First-principles data

DD-RSH-CAM with spin-orbit coupling predicts that VPbO3Cl in Pnma, No. 62 (geometry: r2SCAN-rVV10) has a theoretical least direct gap of 4.11 eV. In the lab, it shows a band gap of 2.25 eV (powder, diffuse reflectance).